Formula; Symmetry; Case; Theory; Remark; Result; experiment
Al₄Ga₂O₉; P3̄c1; -; r²SCANh; -; magnetic moment per atom 0.0 Bohr magnetons per atom; -
Ra₃Tl₂O₅Cl₂; I4/mmm; -; r2SCAN meta-GGA; -; "interband imaginary permittivity ε″ at 3 eV 1.5; interband imaginary permittivity ε″ at 5 eV 2.2"; -
(001)-oriented ZnPt₅As surface; P4/mmm; outermost layer half a layer of As, subsurface 2 Pt; r2SCAN meta-GGA; -; average surface stress (fxx + fyy)/2 (positive in tension) 2.0 N/m; -
BaNdAl3O7; Cmm2; -; r2SCAN meta-GGA; 4f moments left out; magnetic moment per atom 0.0 Bohr magnetons per atom; -
CuBSe2; Pna21; -; r2SCAN meta-GGA; -; "modulus of the boron nuclear quadrupole coupling e²Qq/h 0.178 MHz; highest ν_NQR(B) 0.100 MHz"; -
BiAgOSe; P4/nmm; -; r2SCAN meta-GGA; -; "calculated lowest direct bandgap 0.95 eV; calculated Eg (with SOC) 0.54 eV"; band gap = 0.95 eV (powder, diffuse reflectance)
LaFe3Al2; P6/mmm; -; r2SCAN meta-GGA; -; resistivity–mean free path product along the worst axis 25.7 ×10⁻¹⁶ Ω m²; -
CuLa₂CsSeS₃; Cmcm; -; r²SCAN+rVV10; -; volume per atom 28 Å³/atom; -
ZnMg₅O₆; P3̄m1; at 20 GPa; r2SCAN meta-GGA; -; relative volume variation -8.963 %; -
SnHfCuS₄; Imma; -; r2SCAN meta-GGA; -; "hyperbolic window width 0.09 eV; interband ε2 averaged over 800–2500 nm 2.3"; -
InCu₂Ca₂; Immm; on the lattice of Ba2Cu2In; r2SCAN meta-GGA; -; minimum optical phonon frequency ω_min at the Γ point (imaginary modes negative) 63.23 1/cm; -
RhGaCoO₄; P4₁22; -; r²SCAN+U; -; volume per atom 11 Å³/atom; -
SnSr₃Se₄; Pmm2; at 300 K; r²SCAN+rVV10; -; "lattice thermal conductivity 3.1 W/m-K; lattice thermal conductivity without isotope scattering 3.2 W/m-K; lattice thermal conductivity at a grain size of 100 nm 2.6 W/m-K; thermal diffusivity α (lattice only) 2.3 mm²/s; volumetric heat capacity at constant volume 1.35 MJ/(m³ K); specific-heat-weighted anharmonic phonon linewidth in percent of frequency 3.0"; -
Ba3SrNb2O9; P63/mmc; holes; HSE06 + spin-orbit coupling; -; "Seebeck coefficient at 900 K and a carrier concentration of 1e+18 cm⁻³ 778 μV K⁻¹; Seebeck coefficient at 900 K and a carrier concentration of 1e+19 cm⁻³ 580 μV K⁻¹; Seebeck coefficient at 900 K and a carrier concentration of 1e+20 cm⁻³ 383 μV K⁻¹; Seebeck coefficient at 900 K and a carrier concentration of 1e+21 cm⁻³ 195 μV K⁻¹"; -
BiAuPd₅; P4/mmm; -; DFT-LDA; -; average DOS within approximately ±0.2 eV of the Fermi level 0.653 states/eV per atom; -
Mg2Te3; C2/c; at 300 K; r²SCAN+rVV10; -; "a-axis κph within one 100 nm crystallite 0.76 W/m-K; intragranular κ_lat along the b axis (grain size 100 nm) 0.97 W/m-K; intragrain lattice thermal conductivity along c for a grain size of 100 nm 1.5 W/m-K"; -